First-principles data

## cubic rubidium telluride
LDA results
average volume per atom: 47.8 Å3/atom

## body-centered cubic sodium, 6 GPa
PBEsol results
average volume per atom: 24.9 Å3/atom
measured: Na (Im-3m) at ambient pressure: volume 39.49 Å³/atom (293 K, diffraction)

## dysprosium nickel copper silicide Dy$_{2}$NiCu$_{2}$Si$_{5}$ in P4mm, #99
r2SCAN results
average volume per atom: 15.6 Å3/atom

## LiScSi in P-62m
r2SCAN results
average volume per atom: 17.1 Å3/atom

## scandium silver oxide ScAgO$_{2}$ in P6$_{3}$/mmc, #194
revTPSS results
average volume per atom: 14.0 Å3/atom

## lithium chromium vanadium chloride LiCrVCl$_{6}$ in Pnn2, #34
PBE results
average volume per atom: 21.2 Å3/atom

## YScGa2N4 in P4mm
r2SCAN results
average volume per atom: 11.6 Å3/atom

## lutetium indium iodide LuInI$_{4}$ in C2/m, #12
r²SCAN+rVV10 results
average volume per atom: 41.3 Å3/atom

## α-magnesium antimonide, 3 GPa
revPBE results
average volume per atom: 25.9 Å3/atom
measured: Mg3Sb2 (P-3m1) at ambient pressure: volume 26.18 Å³/atom (diffraction)

## barium mercury selenide BaHgSe$_{2}$ in Pnma, #62
r²SCAN+rVV10 results
average volume per atom: 31.2 Å3/atom
measured: BaHgSe2 (Pmc21): volume 30.76 Å³/atom (153 K, diffraction)

## (SO$_{2}$)(SOF$_{2}$) in P$\bar{1}$, #2
r²SCAN+D4 results
average volume per atom: 17.1 Å3/atom

## LuScFe3Co in R-3m
r2SCAN results
average volume per atom: 15.0 Å3/atom

## zinc-blende ZnS in F$\bar{4}$3m, #216, 10 GPa
PBE results
average volume per atom: 18.0 Å3/atom
measured: ZnS (F-43m) at ambient pressure: volume 19.78 Å³/atom (diffraction)

## hafnium molybdenum tungsten nitride Hf$_{2}$MoWN$_{4}$ in P$\bar{6}$m2, #187, 1/1 SL
PBE results
average volume per atom: 10.9 Å3/atom

## cesium manganese chloride Cs$_{2}$MnCl$_{6}$ in Fm$\bar{3}$m, #225
r²SCAN+U+rVV10 results
average volume per atom: 28.6 Å3/atom

## ordered inverse spinel magnesium orthostannate in P4$_{1}$22, #91
HSE06 results
average volume per atom: 11.5 Å3/atom

## rubidium palladium sulfide RbPd$_{2}$S$_{2}$ in P$\bar{6}$m2, #187
HSEsol results
average volume per atom: 24.4 Å3/atom

## InSeCl (indium selenide chloride) in P$\bar{3}$m1, #164
r²SCAN+rVV10 results
average volume per atom: 26.3 Å3/atom

## Lu (lutetium) in P6$_{3}$/mmc, #194, +2% (0001) biaxial strain
PBEsol results
average volume per atom: 28.4 Å3/atom
measured: unstrained Lu (P63/mmc): volume 29.50 Å³/atom (diffraction)

## Heusler YPd$_{2}$Pb in Fm$\bar{3}$m, #225
PET-OMAD-S (machine-learned potential) results
average volume per atom: 19.5 Å3/atom
measured: volume 19.46 Å³/atom (diffraction)

## TiBeB in P63/mmc
r2SCAN results
average volume per atom: 9.7 Å3/atom

## cesium indium antimonide CsInSb$_{2}$ in C2/m, #12
r²SCAN+rVV10 results
average volume per atom: 38.6 Å3/atom

## beta-sodium azide
PET-OMAD-S (machine-learned potential) results
average volume per atom: 14.6 Å3/atom

## nickel lead arsenide Ni$_{3}$Pb$_{2}$As$_{2}$ in R$\bar{3}$m, #166
r2SCAN results
average volume per atom: 17.9 Å3/atom